Calculated properties

| Compound | Symmetry | System | Theory | Remark | Result | experimental value |
|---|---|---|---|---|---|---|
| amorphous Si63Zn25Al12 oxide | - | - | r2SCAN+rVV10 | a learned potential made the glass | high-frequency dielectric constant 2.46; static permittivity ε$_{s}$ 5.87 | - |
| nickelbischofite (NiCl$_{2}$·6H$_{2}$O) | - | - | r2SCAN+U+rVV10 | - | average Bader charge of Ni 1.34 e; average Bader charge of O -1.24 e; average Bader charge of H 0.63 e; average Bader charge of Cl -0.71 e | - |
| bcc niobium | - | - | BLYP | - | volume per atom 19 Å^3/atom | volume 18.07 Å³/atom (diffraction) |
| HgAl2O4 | P-42m | - | hybrid DFT (HSE06) | - | calculated minimum vertical band gap 3.123 eV | - |
| tetragonal GeO$_{2}$ (germania) | I$\bar{4}$2d, #122 | at 600 kelvin | DFT (r2SCAN) | - | median heat-carrier MFP 7.5 nm; median group velocity of heat-carrying phonons 2.9 km/s; median relaxation time τ of the heat carriers 2.7 ps | - |
| monoclinic AsCeNpO | P2$_{1}$, #4 | - | r2SCAN+rVV10 | - | volume per atom 24 Å^3/atom | - |
| K3Tl2PaSe6 | C2/m | - | r2SCAN+rVV10 | - | electronic density of states at the Fermi level N(E$_{F}$) 0.24 per eV per atom | - |
| monoclinic Cd$_{2}$Pb$_{3}$S$_{5}$ | C2/m, #12 | - | PET-MAD-S 1.6+D3(BJ) (machine-learned potential) | - | heat of formation -0.8 eV per atom | - |
| monoclinic SrAlF$_{5}$ (strontium aluminum fluoride) | P2$_{1}$/c, #14 | $\mathrm{F_{i}}$ defect | hybrid DFT (HSE06) | - | (1+/0) thermodynamic transition level above the valence band edge 0.40 eV; (1+/0) thermodynamic transition level below the conduction band edge 9.42 eV; (0/1-) thermodynamic transition level above the valence band edge 2.93 eV; (0/1-) thermodynamic transition level below the conduction band edge 6.89 eV | - |
| monoclinic Al$_{4}$Se$_{7}$Sn | Pc, #7 | $\mathrm{Mg_{Al}}$ defect, 2a (0.5, 0.07, 0.0) | hybrid DFT (HSE06) | - | (1+/0) thermodynamic transition level above the valence band edge 0.54 eV; (1+/0) thermodynamic transition level below the conduction band edge 2.67 eV; (0/1-) thermodynamic transition level above the valence band edge 0.61 eV; (0/1-) thermodynamic transition level below the conduction band edge 2.60 eV | - |
| Bi2S2Te | R-3m | sheet, 2 layers | r2SCAN+D3(BJ) | - | valence band maximum below the vacuum level 6.4 eV | - |
| tetragonal Al$_{4}$BaF$_{4}$O$_{16}$Sr$_{11}$ | P422, #89 | - | DFT (r2SCAN) | - | highest polar LO phonon frequency 823 cm-1 | - |
| triclinic CsS$_{4}$Sb$_{2}$ | P$\bar{1}$, #2 | electrons as charge carriers | r2SCAN with spin–orbit coupling | - | thermopower S with 1e+18 carriers/cm³ at 300 K -486 μV/K; thermopower S with 1e+19 carriers/cm³ at 300 K -290 μV/K; thermopower S with 1e+20 carriers/cm³ at 300 K -115 μV/K | - |
| pilsenite (Bi$_{4}$Te$_{3}$) | - | at 300 kelvin | r2SCAN+rVV10 | - | median lifetime of heat-carrying phonons along the direction of lowest thermal conductivity 20 ps | - |
| sodalite-type Al$_{6}$Cd$_{4}$O$_{12}$S | - | electrons as charge carriers | HSE06 with spin–orbit coupling | - | maximum PF/τ at 300 K 2.6 ×10¹⁰ W/(m K² s); maximum PF/τ at 600 K 7.2 ×10¹⁰ W/(m K² s); maximum PF/τ at 900 K 13 ×10¹⁰ W/(m K² s) | - |
| zinc blende calcium telluride | - | - | r2SCAN+rVV10 | - | maximum directional lattice thermal conductivity at 300 K from the Boltzmann transport equation with r2SCAN 2.71 W m⁻¹ K⁻¹ | - |